Computed values

frankdicksonite (BaF2), 4 GPa | DFT (PBEsol) | polycrystalline Poisson's ratio ν (Hill average): 0.353 | polycrystalline longitudinal elastic wave velocity vl: 4.671 km s⁻¹ | transverse acoustic velocity vT in polycrystalline form: 2.229 km s⁻¹ | elastic Debye temperature θD: 283.9 K; vs lab value: BaF2 (cubic, Fm-3m) at ambient pressure: Debye temperature 282 K; BaF2 (fluorite, Fm-3m) at ambient pressure: Poisson's ratio 0.31, longitudinal speed of sound 4.35 km/s (polycrystal), transverse speed of sound 2.28 km/s (polycrystal)
AgAuCl2 (space group C2/m) | optB86b-vdW | calculated band-gap energy: 1.4 eV
PbTiBr6 (space group R-3) | r2SCAN+rVV10 | mass per unit volume: 4.78 g/cm^3 | energy of cohesion: 3.28 eV atom⁻¹
ullmannite-type PdSbS (space group P213) | PET-OMAD-S (machine-learned potential) | shear modulus (VRH average): 37.26 GPa | Young's modulus (Voigt–Reuss–Hill average): 99.19 GPa | c11: 157.5 GPa | c12: 68.06 GPa | c44: 32.98 GPa | polycrystalline Poisson's ratio ν (Hill average): 0.331
As (space group Pm-3m) | a learned potential, on a structure that the potential relaxed and DFT didn't | MLIP-relaxed volume (no DFT relaxation): 19.45 Å3/atom | energy of formation ΔEf from a machine-learned interatomic potential at the geometry optimized with that potential rather than DFT: 0.123 eV atom⁻¹ | energy relative to competing phases from a machine-learning potential, on a geometry optimized with the potential but not with DFT: 123 meV atom⁻¹; vs lab value: As (R-3m): volume 21.53 Å³/atom (diffraction); As (yellow): formation enthalpy 14.6 kJ/mol, or 0.151 eV/atom (298 K)
MnCrO3(OH) (space group Pm) | DFT (r2SCAN) | calculated band-gap energy: 0.9 eV
Y(CO3)(OH) (space group Fdd2) | DFT (r2SCAN) | mass per unit volume: 3.80 g/cm^3 | energy relative to competing phases: 45 meV atom⁻¹ | energy of cohesion: 5.93 eV atom⁻¹
silver-doped ZnTe with a dopant concentration of 10^17 cm⁻³, grown at 400 °C and anion share 1 | VASP (PBEsol with hybrid band edges) | common logarithm of the number of holes per cubic centimeter: 16.88 | acceptor level EA: 0.0820 eV | log10 of the compensating charge concentration in cm⁻³: 14.5 | chemical-potential supersaturation: -0.198 eV
GeSb2O5 (space group C2/c) | DFT (PBEsol) | mean atomic volume: 18 Å3/atom
Ba6SnN2Te (space group P-6m2) | r2SCAN+rVV10 | ΔHf: -1.1 eV atom⁻¹
rock-salt SrTe | DFT (PBEsol) | incompressibility: 36 GPa; vs lab value: bulk modulus 40 GPa (powder, high-pressure X-ray diffraction)
Sb2S3 (space group I-43d) | r2SCAN, harmonic | r2SCAN frequency of the lowest optical mode at Γ (negative values denote imaginary frequencies): 9 cm-1 | highest optical phonon frequency at the Gamma point calculated with r2SCAN without LO/TO splitting: 352 cm-1 | minimum r2SCAN phonon frequency at cell-doubling zone-boundary points (negative if imaginary): 13 cm-1 | r²SCAN minimum phonon frequency (negative if imaginary, otherwise set to 0): 0 cm-1 | maximum phonon frequency (r2SCAN): 360 cm-1 | average phonon frequency ⟨ω⟩ calculated with r2SCAN: 170 cm-1
Na3Y(BO3)2 (space group P2_1/c) | DFT (r2SCAN) | mean atomic volume: 12 Å3/atom
TiTaAl6 (space group Cmmm), +1.5% biaxial strain in the (001) plane | DFT-LDA | mean atomic volume: 16 Å3/atom
FeBeB (space group Pnma), NM calculation | DFT (r2SCAN) | ΔHf: -0.2 eV atom⁻¹
ordered Hg0.5Cd0.5Se (space group P3_221) | DFT (r2SCAN) | mass per unit volume: 7.37 g/cm^3 | energy relative to competing phases: 39 meV atom⁻¹ | energy of cohesion: 2.12 eV atom⁻¹
KFe2S4 (space group I4/m) | r2SCAN+rVV10 | mass per unit volume: 2.94 g/cm^3 | energy relative to competing phases: 127 meV atom⁻¹ | energy of cohesion: 4.00 eV atom⁻¹ | density of states at the Fermi level: 0.52 per eV per atom
zinc-blende BP | PET-OMat-S (machine-learned potential) | mean atomic volume: 12 Å3/atom; vs lab value: volume 11.77 Å³/atom (diffraction)
K2PdCl6 (space group P4/mnc) | DFT (PBE) | ΔHf: -1.2 eV atom⁻¹; vs lab value: K2PdCl6 (Fm-3m): formation enthalpy -1187 kJ/mol, or -1.367 eV/atom (single crystal, 298 K)
Au3Pb2P2 (space group R-3m) | DFT (r2SCAN) | ΔHf: 0.0 eV atom⁻¹
RbCo4O8 (space group I4/m), u: 8.2, double counting: following, kelvin: 600 | PBEsol+DMFT at 600 K with U = 8.2 eV, paramagnetic | DMFT bandgap Eg in the PM phase: 0.0 eV | m*/m_DFT from DMFT: 1.8 | DMFT-calculated electronic heat capacity coefficient per f.u.: 96.8 mJ/(mol K²) | largest PM-state long-lived site magnetic moment along one axis calculated with DMFT: 0.5 Bohr magnetons | maximum root-mean-square z component of the instantaneous local moment in DMFT: 1.46 Bohr magnetons
BaCaMo2O8 (space group C2/c) | hybrid DFT (HSE06) | mean atomic volume: 19 Å3/atom
GdOBr (space group P4/nmm) | r2SCAN+rVV10 | exfoliation energy normalised by in-plane area: 18.7 meV/Å^2
CaScReH6 (space group F-43m) | hybrid DFT (HSE06) | calculated band-gap energy: 2.7 eV
Cd2Cl3 (space group C2/m) | r2SCAN+rVV10 | mean atomic volume: 28 Å3/atom
NaCl-type ScP | DFT (PBE) | density of states within about 0.2 eV of the Fermi energy: 0.128 states/eV per atom | unscreened plasma energy averaged over polarisation directions: 3.005 eV | direction-averaged resistivity scaling figure of merit (ρ0λ): 39.45 10⁻¹⁶ Ω m²
CsMnVO4 (space group I-4) | r2SCAN+U | highest magnetic moment on any atom: 3.94 Bohr magnetons | μ0M: 0.00 T | energetic preference for ferromagnetism over the lowest-lying alternative ordering: -5.8 meV per magnetic atom
Ba2YGaPo5 (space group Cmc2_1) | DFT (r2SCAN) | ΔHf: -1.3 eV atom⁻¹
KCdAs (space group P4/nmm) | r2SCAN+rVV10 | DOS effective mass of electrons mde: 0.11 m₀ | minimum directional electron effective mass: 0.10 m₀ | m*e along the heaviest axis: 0.16 m₀ | splitting between the lowest and next conduction bands at the conduction band minimum: 0.34 eV | DOS effective mass md* for holes: 2.89 m₀ | smallest principal effective mass of holes: 0.34 m₀
NbAl (space group P-3m1) | DFT (PBEsol) | calculated band-gap energy: 0.0 eV
β-LiAl, under uniaxial strain of +3% in the [111] direction, other dimensions fixed | DFT (PBEsol) | out-of-plane (c-axis) ρλ product: 24.15 10⁻¹⁶ Ω m² | strain energy per atom: 4.683 meV atom⁻¹ | axial stress under uniaxial loading (tensile positive): 3.197 GPa
AuBaAs (space group P-6m2) | DFT (PBEsol) | incompressibility: 60 GPa